Reported measurements

According to lab measurements, MgGeO3 (ilmenite, R-3, hexagonal axes, 30 atoms per cell, high-pressure form) has a unit cell volume of 290.3 Å³.

In the laboratory, USiAu (P-6m2, 3 atoms per cell, diffraction) shows a unit cell volume of 60.53 Å³.

In the laboratory, H3C4Br3N2 (P-1, Z = 4, 173 K, diffraction) shows a unit cell volume of 763.8 Å³.

In the laboratory, NaGdSe2 (NaFeO2 type, R-3m, hexagonal axes, 12 atoms per cell) shows a unit cell volume of 312.9 Å³.

According to lab measurements, K2SnAs2S6 (P-3, Z = 1, 293 K, diffraction) has a unit cell volume of 281.5 Å³.

According to lab measurements, Ta (bcc, Im-3m, 2 atoms per cell, 293 K) has a unit cell volume of 36.13 Å³.

In the laboratory, ZrPRu (Pnma, 12 atoms per cell) shows a unit cell volume of 181.2 Å³.

According to lab measurements, GeN2 (Pa-3, 12 atoms per cell) has a unit cell volume of 101.8 Å³.